First-principles data

InSeS (P21/c, no. 14), holes | HSE06 + SOC | (S²σ/τ)_max at T = 300 K: 8.5 ×10¹⁰ W/(m K² s) | (S²σ/τ)_max at T = 600 K: 22 ×10¹⁰ W/(m K² s) | (S²σ/τ)_max at T = 900 K: 34 ×10¹⁰ W/(m K² s)
TlBiSe2 (thallium bismuth selenide) (P4/mmm, no. 123) | r2SCAN+rVV10 | incompressibility: 56 GPa; vs experiment: TlBiSe2 (R-3m): bulk modulus = 35.1 GPa (powder, equation of state under pressure)
La2ScSb3 (lanthanum scandium antimonide) (C2/m, no. 12), recoil-free γ-ray resonance absorption by antimony-121 | r2SCAN+rVV10 | site-averaged isomer shift δIS (rel. to InSb): 1.05 mm/s
Y3Ge5(010) grown on NbPd3(112), fit 3 | r2SCAN+rVV10 | separation work: 2.76 J m-2 | minimum distance across the interface d_min: 2.54 Å | contact potential difference V_CPD: -1.12 eV
Na4FePtO6 (sodium iron platinum oxide) (C2, no. 5) | r2SCAN+U (remark: without LO-TO splitting) | highest-frequency Γ mode without LO–TO splitting: 570 1/cm
Er5Si3/Si(001), with Sr segregation | r2SCAN with HSE06 band edges (remark: this method failed its lab check; 4f levels left out) | n-SBH: 0.36 eV | p-SBH: 0.76 eV
cubic Y2O3 (Ia-3, no. 206), complex of silicon replacing yttrium and silicon replacing yttrium | DFT-HSE06 (remark: the host may rearrange around Si_Y–Si_Y(0)) | transition level (0/2+) above Ev: 4.46 eV | transition level (0/2+) below Ec: 1.20 eV
Ag2SnAsSe4 (P1, no. 1) | N12 (remark: doubtful: the cell's symmetry or starting geometry may have kept it from a lower structure) | D(E) averaged from about 0.4 eV below to about 0.4 eV above EF: 0.398 states/eV per atom
Mg-Nb-V-Pb compound Mg6NbV2Pb3 (C2/m, no. 12), with the lattice vectors of Mg6Ti2NbPb3 | DFT-PBEsol | minimum optical phonon frequency ω_min at the Γ point (imaginary modes negative): 60.17 1/cm
Na2BaCaBr6 (sodium barium calcium bromide) (R3, no. 146) | DFT-HSE06 | calculated VBM–CBM gap: 5.73 eV
Mn3Sc3Se8 (manganese scandium selenide) (R-3m, no. 166) | DFT-HSE06 | calculated VBM–CBM gap: 0.52 eV
Pd-Co-Pt-Sn compound PdCo2PtSn2 (P3m1, no. 156), with the lattice vectors of PdCo2PtGe2 | PBEsol+SOC | D(E) averaged from about 0.2 eV below to about 0.2 eV above EF: 0.653 states/eV per atom
Ca2MgIr2 (C2/c) | DFT-r2SCAN | maximum ρλ over the transport axes: 50.0 ×10⁻¹⁶ Ω m² | spin polarisation of the current: 15 %
LaNiRhGaSn (P4/nmm, no. 129) | DFT-r2SCAN | unscreened Drude ħω_p: 3.85 eV | lowest principal unscreened plasma frequency: 3.07 eV | lowest plasmon energy: 13.20 eV | plasmonic figure of merit −ε′/ε″ at 633 nm: 0.25 | solar energy absorption of an opaque layer: 43 % | T_lum (film thickness 10 nm): 32 %
β-Si3N4 (P63/m), O on N's site | PBE0 (remark: the host may rearrange around O_N(-1)) | transition level (-/+) above Ev: 4.34 eV
CaY2ZrO6 (calcium yttrium zirconium oxide) (R3, no. 146), aluminum replacing zirconium | r2SCAN with HSE06 band edges (remark: further charges may be stable) | spectral width of the emission at T = 300 K (e⁻ capture, initial q = 0): 0.70 eV
monoclinic Bi3FeMo2O12 | DFT-HSE06 | clamped-ion dielectric permittivity ε(∞): 5.10 | refractive index: 2.26 | optical birefringence: 0.097 | reflectance in the transparent region below the gap: 0.149 | electronic contribution to the polarizability: 34.3 Å³ per formula unit
Ni-Pd-Cu compound NiPd2Cu2 (C2/m, no. 12) | DFT-r2SCAN | stiffness coefficient c44: 78.9 GPa | stiffness coefficient c55: 50.5 GPa | stiffness coefficient c66: 91.2 GPa | stiffness coefficient c15: 29.1 GPa | stiffness coefficient c25: -5.3 GPa | stiffness coefficient c35: -20.0 GPa
La3AuS6 (P-1) | r2SCAN+rVV10 | distance to the convex hull: 112 meV per atom | atomisation energy per atom: 5.35 eV/atom | theoretical density: 5.23 g/cm³ | ΔHf (incl. SOC): -1.859 eV/atom
Ru-Rh-Al compound RuRh2Al3 (P4/mmm, no. 123) | PET-OMat-S (machine-learned potential) | atomic volume: 13.5 Å^3/atom
NaBa2ReO6 (sodium barium rhenium oxide) (Fm-3m, no. 225), electrons as charge carriers | r2SCAN + SOC | Seebeck coefficient at 300 K and a carrier concentration of 1e+18 cm⁻³: -608 uV/K | Seebeck coefficient at 300 K and a carrier concentration of 1e+19 cm⁻³: -410 uV/K | Seebeck coefficient at 300 K and a carrier concentration of 1e+20 cm⁻³: -219 uV/K | Seebeck coefficient at 300 K and a carrier concentration of 1e+21 cm⁻³: -73 uV/K
TbZn(110) grown on RbSmO2(10-14) | r2SCAN+rVV10 (remark: this method failed a lab check: work of separation) | separation work: 1.14 J m-2
Li3CoFeS4 (lithium cobalt iron sulfide) (Cm, no. 8) | DFT-r2SCAN | atomic volume: 18.2 Å^3/atom
La-Mg-Bi compound LaMg2Bi2 (P-3m1, no. 164) | r2SCAN+rVV10 | La 5d orbital occupancy per atom: 2.3 | occupied La 5d band center relative to the Fermi level: -2.59 eV | La 4f orbital occupancy per atom: 0.2 | occupied La 4f band center relative to the Fermi level: -1.96 eV | Bi 6s orbital occupancy per atom: 1.7 | occupied Bi 6s band center relative to the Fermi level: -11.85 eV
SrCrF4 (strontium chromium fluoride) (I4/mcm, no. 140) | r2SCAN+U | electron effective mass in the ab plane: 2.2 m_e | electron effective mass along c: 1.6 m_e
C16H24O6 (P-1, no. 2) | DFT-HSE06 | calculated direct band gap: 4.57 eV | calculated Eg^SOC: 4.32 eV
Ca-Ag compound Ca5Ag4 (P21/c, no. 14) | DFT-r2SCAN | plasma frequency ωp: 3.12 eV | rms electron group velocity at EF: 4.35 ×10⁵ m/s | bulk resistivity × electron mean free path: 23.5 ×10⁻¹⁶ Ω m² | minimum unscreened plasma frequency: 2.96 eV | max. plasma freq.: 3.25 eV | resistivity–mean free path product along the best axis: 22.5 ×10⁻¹⁶ Ω m²
Tl2MnBr4Cl2 (I4/mmm, no. 139) | r2SCAN+U+rVV10 | distance to the convex hull: 84 meV per atom | theoretical density: 5.72 g/cm³ | ΔHf (incl. SOC): -0.896 eV/atom
europium-intercalated graphite (EuC6), (0001) facet, terminated by 6 C over Eu | DFT-r2SCAN | electron work function: 3.58 eV
Ba-Ca-Al-Sn compound Ba2CaAlSn2 (Ibam, no. 72), recoil-free γ-ray resonance absorption by tin-119 | DFT-r2SCAN | isomer shift (IS) at the Sn site relative to CaSnO3 or SnO2: 1.89 mm/s | quadrupolar splitting for Sn: 1.32 mm/s | principal EFG component Vzz at the Sn site: -15.3 ×10²¹ V/m² | Sn-site field-gradient asymmetry parameter: 0.52
Sc-Mg-Pd compound ScMg2Pd5 (I4/mmm, no. 139), palladium diffusion via vacancies, path: the easiest | r2SCAN on a learned potential's paths | activation energy for migration: 0.86 eV
Mn-Fe-Rh compound Mn2FeRh (I-4m2, no. 119) | DFT-r2SCAN | magnetization M: 0.81 μB/atom